{"compound": "Br6 Ge1 Mn1 Tl2", "space_group": "R-3", "method": "HSE", "calculated lowest direct bandgap [eV]": 3.15, "calculated Eg^SOC [eV]": 3.03}
{"compound": "Ag3 Bi1 Se6 Y2", "space_group": "C2/m", "method": "HSE", "calculated lowest direct bandgap [eV]": 1.89, "calculated Eg^SOC [eV]": 1.22, "calculated direct gap Eg,dir with spin-orbit coupling included [eV]": 1.53}
{"compound": "Ge2 O7 Rb6", "space_group": "P2₁/c", "method": "HSE", "calculated lowest direct bandgap [eV]": 4.60, "calculated Eg^SOC [eV]": 4.60}
{"compound": "Na4SbO5", "space_group": "I4", "method": "HSE", "calculated lowest direct bandgap [eV]": 0.75, "calculated Eg^SOC [eV]": 0.74}
{"compound": "rubidium auride oxide (Rb₃AuO)", "space_group": "P6₃/mmc", "method": "HSE", "calculated lowest direct bandgap [eV]": 2.03, "calculated Eg^SOC [eV]": 1.88, "calculated direct gap Eg,dir with spin-orbit coupling included [eV]": 1.96}
{"compound": "K2NaNpSe4", "space_group": "P2/m", "method": "r²SCAN+rVV10", "calculated lowest direct bandgap [eV]": 0.74, "calculated Eg^SOC [eV]": 0.58}
{"compound": "B2 Ge1 O4", "space_group": "Pna2₁", "method": "HSE", "calculated lowest direct bandgap [eV]": 5.14, "calculated Eg^SOC [eV]": 4.74}
{"compound": "Ga8 O8 Pt1", "space_group": "Fm-3m", "method": "HSE", "calculated lowest direct bandgap [eV]": 2.89, "calculated Eg^SOC [eV]": 2.75, "calculated direct gap Eg,dir with spin-orbit coupling included [eV]": 2.75}
{"compound": "Be1 F6 Na2 Rb1", "space_group": "C2/c", "method": "HSE", "calculated lowest direct bandgap [eV]": 3.60}
{"compound": "Sb2TeBr", "space_group": "R-3m", "method": "HSE", "calculated lowest direct bandgap [eV]": 0.28, "calculated Eg^SOC [eV]": 0.00}
{"compound": "LaOSe", "space_group": "Cmce", "method": "HSE", "calculated lowest direct bandgap [eV]": 2.27, "calculated Eg^SOC [eV]": 1.38, "density ρ [g/cm^3]": 6.21, "formation energy with respect to competing phases [meV per atom]": 26}
{"compound": "Ba2 O6 Pt1 Ti1", "space_group": "Fm-3m", "method": "r²SCAN+U", "calculated lowest direct bandgap [eV]": 1.27}
{"compound": "Ge1 Se2 Sr1", "space_group": "Cc", "method": "HSE", "calculated lowest direct bandgap [eV]": 2.11}
{"compound": "platinum(II) nitrate (Pt(NO₃)₂)", "space_group": "P2₁/c", "method": "HSE", "calculated lowest direct bandgap [eV]": 3.59, "calculated Eg^SOC [eV]": 3.42, "calculated direct gap Eg,dir with spin-orbit coupling included [eV]": 3.42}
{"compound": "N3 Re1 Sr1", "space_group": "C2/c", "method": "HSE", "calculated lowest direct bandgap [eV]": 3.08, "calculated Eg^SOC [eV]": 2.96, "calculated direct gap Eg,dir with spin-orbit coupling included [eV]": 3.03}
{"compound": "Ca2 Np1 O6 V1", "space_group": "P2₁/c", "method": "r²SCAN", "calculated lowest direct bandgap [eV]": 0.38, "calculated Eg^SOC [eV]": 0.28}
{"compound": "Be3N2", "space_group": "R3m", "method": "HSE", "calculated lowest direct bandgap [eV]": 5.13, "measured": "Be3N2 (Ia-3): band gap 3.8 eV (film, ellipsometry)"}
{"compound": "Hg1 O2 Zn1", "space_group": "R-3m", "method": "HSE", "calculated lowest direct bandgap [eV]": 2.32}
{"compound": "PdSe", "space_group": "P42/mbc", "method": "HSE", "calculated lowest direct bandgap [eV]": 1.02}
{"compound": "Cr1 O8 P2 Sn1", "space_group": "P2₁/m", "method": "HSE", "calculated lowest direct bandgap [eV]": 1.83, "calculated Eg^SOC [eV]": 1.83}
{"compound": "cerium disilicate (Ce₂Si₂O₇)", "space_group": "P2₁/c", "method": "HSE", "calculated lowest direct bandgap [eV]": 4.38}
{"compound": "Al1 O3 V1", "space_group": "R3c", "method": "HSE", "calculated lowest direct bandgap [eV]": 2.98}
{"compound": "K1 Na2 O3 P1 S1", "space_group": "Cm", "method": "HSE", "calculated lowest direct bandgap [eV]": 5.68, "calculated Eg^SOC [eV]": 5.41}
{"compound": "Dy1 Tb2 Te6 Tl3", "space_group": "C2/m", "method": "HSE", "remark": "4f levels left out", "calculated lowest direct bandgap [eV]": 1.63, "calculated Eg^SOC [eV]": 0.82, "calculated direct gap Eg,dir with spin-orbit coupling included [eV]": 1.38}